DFT results

r²SCAN+rVV10 gives C12H14N4S2 (space group P-1) a volume per atom of 9.9 Å³/atom. Experiment gives it a volume of 10.66 Å³/atom (293 K, diffraction). r2SCAN predicts that Fe4HfGe2 (space group No. 136) has a Hf-site μ_spin magnitude (incl. SOC) of 0.20 Bohr magnetons, a Fe-site μ_spin magnitude (incl. SOC) of 2.56 Bohr magnetons and a net spin magnetic moment including spin–orbit interaction of 9.49 μB per formula unit. r2SCAN predicts that Nb3S4 (space group No. 12) has an elastic modulus c11 of 176 GPa, an elastic modulus c12 of 62.4 GPa, an elastic modulus c13 of 75.3 GPa, an elastic modulus c22 of 205 GPa, an elastic modulus c23 of 63.2 GPa and an elastic modulus c33 of 217 GPa. r2SCAN predicts that YSn3 (space group Cmcm) has a ΔH_f of -0.48 eV per atom. When YSn3 (Pm-3m) is measured, the formation enthalpy is -209.2 kJ/mol (calorimetry). r2SCAN predicts that AlGa3Pd4Y2 (space group No. 115) has an Y-site V_zz of 3.66 ×10²¹ V/m², an asymmetry parameter η of the Y EFG tensor of 0.27, an Al-site V_zz of -1.53 ×10²¹ V/m², an asymmetry parameter η of the Al EFG tensor of 0.00, an Al NQCC (absolute value) of 5.42 MHz and a maximum aluminum nuclear quadrupole resonance (NQR) frequency of 1.63 MHz. r²SCAN+rVV10 predicts that C11H9ClO4 (space group No. 4) has a Cl-site V_zz of 35.2 ×10²¹ V/m², an asymmetry parameter η of the Cl EFG tensor of 0.16, a Cl NQCC (absolute value) of 69.4 MHz and a maximum chlorine nuclear quadrupole resonance (NQR) frequency of 34.9 MHz. r2SCAN predicts that AgAuAl2O4 (space group P-6m2) has a Fröhlich α (electrons) of 0.736, an electron polaron binding energy of 51 meV, a polaron-renormalized electron effective mass of 0.66 m_0 and an averaged LO-phonon energy E_LO of 71 meV. HSE06+D3, of the electrons alone, at long wavelengths predicts that AsTeI (space group No. 160) has an optical birefringence of 1.094 and a refractive index n of 3.824.